Measured properties

According to lab measurements, ErCuAs2 (P4/nmm, Z = 2, 293 K, diffraction) has a cell volume of 146 Å³.
In the laboratory, Pt (cubic, Fm-3m, 4 atoms per cell) shows a cell volume of 60 Å³.
According to lab measurements, YS (NaCl type, Fm-3m, Z = 4, 298 K) has a cell volume of 166 Å³.
According to lab measurements, U3Si (cubic, Pm-3m, 4 atoms per cell, 1053 K) has a cell volume of 82 Å³.
In the laboratory, SrCr2O7 (P42/nmc, Z = 8, diffraction) shows a cell volume of 1190 Å³.
In the laboratory, Sn (β (white tin, tetragonal), I41/amd, 4 atoms per cell, 298 K) shows a cell volume of 108 Å³.
In the laboratory, CeTe (Fm-3m, Z = 4) shows a cell volume of 257 Å³.
According to lab measurements, Ca3Fe2(SiO4)3 (Ia-3d, Z = 8, 298 K, X-ray powder diffraction) has a cell volume of 1750 Å³.